Computed values

Calculations on cubic Sc3ZrP4 (No. 221) with r²SCAN yield a volume of 18.6 Å³/atom.

With r²SCAN+rVV10, we obtain for rhombohedral Mg4ZnSe5 (No. 160) (absolute temperature 300 K) a frequency below which heat is carried (50%) of 54 cm-1 and a frequency below which heat is carried (90%) of 100 cm-1.

With r²SCAN shifted to the HSE06 gap, we obtain for tetragonal KLiBeS2 (No. 119) an onset of direct absorption at 1 per μm of 4.74 eV, a calculated onset above band gap of 0.54 eV, an onset of direct absorption at 10 per μm of 5.39 eV, a direct absorption at 589 nm of 0.00 per μm and an efficiency of an ideal solar cell 0.5 μm thick by direct absorption of 0.0 %.

With r²SCAN+rVV10, we obtain for Rb4Y3USe8 (R-3m) a magnetic moment of 0.19 μB/atom.

With r²SCAN+U, we obtain for tetragonal NiSc2O5 (No. 135) a formation energy of -2.67 eV/atom.

With r²SCAN, we obtain for tetragonal MgZr2Ru5B2 (No. 127) a nearest neighbours (Ru–B) of 2.19 Å, a nearest neighbours (Zr–B) of 2.64 Å and a nearest neighbours (Mg–Ru) of 2.66 Å.

Calculations on orthorhombic CsPtH2 (No. 63) (fixed FrPtH2 cell) with GGA-PBEsol yield a lowest optical phonon at the zone centre (negative if imaginary) of 12.47 cm⁻¹.

Measurements on AsI3 (R-3) find a band gap of 2.54 eV (single crystal, linear extrapolation to 0 K). With HSE, we obtain for trigonal AsI3 (No. 162) a calculated least direct gap of 2.58 eV, a calculated band gap with spin-orbit coupling of 2.13 eV and a calculated least direct gap with spin-orbit coupling of 2.18 eV.

With r²SCAN, we obtain for hexagonal Co4PtNi (No. 191) (at a pressure of 12 GPa) a lowest optical phonon at the zone centre (negative if imaginary) of -56.36 cm⁻¹.

With r²SCAN+rVV10 with HSE06 band edges, we obtain for a S antisite on the Ge site in orthorhombic Ag2GeTe2S (No. 36) (remark: further charges may be stable) a transition level above valence band (-1/-2) of 0.55 eV and a transition level below conduction band (-1/-2) of 0.13 eV.

Calculations on trigonal Ba3Ge6O9N4 (No. 143) with r²SCAN yield a hole mass (in the ab plane) of 11 m_e and a hole mass (along c) of 14 m_e.

Experimentally, unstrained TiSi2 (Fddd) has a volume of 14.14 Å³/atom (diffraction). With MACE-MPA-0 (machine-learned potential), we obtain for C54 TiSi2 (under biaxial strain of +1% in the (010) plane) a volume of 14.2 Å³/atom.

Calculations on trigonal NbW3S3Se5 (No. 156) with rev-vdW-DF2 yield a density of states within about 0.4 eV of the Fermi level of 0.268 states/eV per atom.

In experiments on NiO (Fm-3m), the volume is 9.12 Å³/atom (diffraction). With HSE, we obtain for NiO (P63/mmc) a volume of 9.1 Å³/atom.

With r²SCAN+rVV10, we obtain for monoclinic KNaSnS2 (No. 12) a volume of 27.7 Å³/atom.

Calculations on a thin film exposing the (110) face of Rh4Pt5 (~12 Å slab cut parallel to {100} of the cubic parent structure, with Ir occupying the outermost Pt sites) with HSE yield a calculated band gap of 0.00 eV.

Calculations on tetragonal Y4As3S (No. 139) with r²SCAN yield a states at the Fermi level per eV per atom of its element (Y 4d) of 0.34, a states at the Fermi level per eV per atom of its element (As 4s) of 0.002, a states at the Fermi level per eV per atom of its element (As 4p) of 0.068 and a states at the Fermi level per eV per atom of its element (S 3p) of 0.039.

With r²SCAN+U, we obtain for rhombohedral CuFeO2 (01-15) (a half-occupied layer of Cu termination above O) an outer atoms move out from slab middle (Cu) of -0.71 Å.

Calculations on NaInTe2 (I4/mcm) with r²SCAN+rVV10 yield an energy above hull of 0.0 meV/atom, a cohesive energy of 2.93 eV/atom, a density of 5.29 g/cm³ and a formation energy with spin-orbit coupling of -0.725 eV/atom.

Calculations on a Tb vacancy defect in monoclinic Rb2TbScTe4 (No. 10) with r²SCAN+rVV10 with HSE06 band edges (remark: further charges may be stable) yield a zero phonon line (electron capture at charge -2) of 0.72 eV, a relaxation energy (electron capture at charge -2) of 0.31 eV, a mean phonon energy (electron capture at charge -2) of 16 meV, a lower bound on the Huang Rhys factor (electron capture at charge -2) of 18.8, a classical barrier to nonradiative capture (electron capture at charge -2) of 0.14 eV and an emission peak if radiative (electron capture at charge -2) of 0.42 eV.

With r²SCAN+rVV10, we obtain for monoclinic Ca3AsP (No. 14) a vibrational free energy (50 K) of 32 meV/atom, a vibrational free energy (100 K) of 29 meV/atom, a vibrational free energy (200 K) of 11 meV/atom, a vibrational free energy (298 K) of -18 meV/atom, a vibrational free energy (600 K) of -148 meV/atom and a vibrational free energy (1000 K) of -380 meV/atom.

With r²SCAN+rVV10, we obtain for tetragonal Cs2TiBr2F4 (No. 139) a field gradient Vzz (F) of 2.97 ×10²¹ V/m² and a field gradient's asymmetry (F) of 0.52.

With r²SCAN with HSE06 band edges, we obtain for Ge on In's site in In2GeS4 (Pnma) (site 4c at 0.12 0.25 0.64, in the growth that favours it most) (remark: further charges may be stable) a formation energy with Fermi level in mid gap of 0.53 eV.

Calculations on hexagonal TiSe (No. 187) with r²SCAN yield a bulk modulus of 123 GPa.

With r²SCAN, we obtain for tetragonal BaPdGe2Si (No. 107) a bulk modulus of 80 GPa.

Calculations on monoclinic Sr7Mn4O15 (No. 14) with r²SCAN+U yield a nearest neighbours (Mn–O) of 1.82 Å and a nearest neighbours (Sr–O) of 2.41 Å.

Calculations on orthorhombic Sc6Au5Sn (No. 71) with r²SCAN yield a calculated band gap of 0.00 eV.

Calculations on monoclinic Sr2Sn(OH)8 (No. 14) with r²SCAN+rVV10 yield a gap slope with pressure of 75.4 meV/GPa, a calculated gap slope with log volume of -4.28 eV, a calculated least direct gap slope with log volume of -4.00 eV and a hydrostatic bulk modulus of 56.8 GPa.

Calculations on BaZnTe2O7 (Ama2) (at 2.5 GPa) with GGA-PBEsol yield a lowest optical phonon at the zone centre (negative if imaginary) of 58.80 cm⁻¹, a mean electronic relative permittivity of 4.503 and a long-wavelength refractive index (mean over directions) of 2.122.

With r²SCAN+rVV10, we obtain for monoclinic BiTe2 (No. 12) a formation energy of -0.06 eV/atom.

With r²SCAN with spin–orbit coupling, we obtain for electrons in cubic BaBiO3 (Fm-3m) (remark: The undoped crystal's own electrons and holes change the coefficient by 10 μV/K or more up to 10²⁰ per cm³ at 300 K, up to 10²⁰ at 600 K and up to 10²⁰ at 900 K, and the second set's often at heavier doping and lower temperature too. Those values, of which some even have their sign reversed, hang on the overlap, and on giving electrons and holes the same relaxation time. r2SCAN can close a real gap. HSE06 gives these bands a gap of 0.26 eV) a Seebeck coefficient at 300 K (doping 1e+18 per cm³) of 15 μV/K, a Seebeck coefficient at 300 K (doping 1e+19 per cm³) of 9 μV/K, a Seebeck coefficient at 300 K (doping 1e+20 per cm³) of -46 μV/K and a Seebeck coefficient at 300 K (doping 1e+21 per cm³) of -18 μV/K.

Calculations on monoclinic Sr2Au5Sn2 (No. 12) with r²SCAN yield an elastic constant (C46) of -7.7 GPa.